First-principles data

crystal, symmetry, theory, lowest Γ-point phonon frequency excluding acoustic modes (imaginary reported as negative) [1/cm], mean linear expansion coefficient α at 300 K [ppm/K], overall Grueneisen parameter (T = 300 K), isobaric heat capacity Cp at T = 300 K [J/(mol K)], standard entropy at 298.15 K [J/(mol K)], lab value
scheelite-type BaWO4, I41/a, DFT-PBEsol, 57.85, 11.96, 1.140, 118.20, 156.18, "linear thermal expansion coefficient = 35.11 10⁻⁶/K (single crystal, along c, 303.15 to 1423.15 K, dilatometry), heat capacity = 133.8 J/(mol K) (298 K), standard entropy = 152 J/(mol K) (tetragonal)"
full-Heusler HfNi2Sn, Fm-3m, PET-OMAD-S (machine-learned potential), 116.2, 14.65, 2.546, 99.68, 158.44, -